First-principles data

compound, theory, calculated rate of change of the minimum vertical gap with the natural logarithm of volume [eV], "normalized volume derivative of the magnetic moment, (V/M)(dM/dV)", bulk modulus of elasticity [GPa], expt.
triclinic ferric vanadate, r²SCAN+U, 0.08, 0.06, 94.3, "bulk modulus 80 GPa (give or take 4, by x-ray diffraction under pressure, on a single crystal)"